First-principles data

Crystal; Space group; Case; expt.; Method; Remark; Result
Li₂Si₃O₇; Pbcm; [100] axis strained uniaxially by -1.6%; unstrained Li2Si3O7 (Pbcm): volume = 11.95 Å³/atom (298 K, diffraction); PBEsol; -; average volume per atom 12 A^3/atom
orthorhombic SrGd₂O₄(001) deposited on orthorhombic Sr₂Nb₂O₇(010); -; -; -; r²SCAN+rVV10 with HSE06 band edges; 4f levels left out; "valence band offset (SrGd₂O₄ relative to Sr₂Nb₂O₇) 1.56 eV; conduction band offset (SrGd₂O₄ relative to Sr₂Nb₂O₇) 2.59 eV"
BeCd₄S₂Se₃; R3m; -; -; r²SCAN+D3(BJ)-ATM; doubtful; "average high-frequency dielectric constant 6.004; directionally averaged long-wavelength refractive index 2.450"
AlB3N4; P-43m; -; -; PBEsol; -; calculated bandgap energy 3.4 eV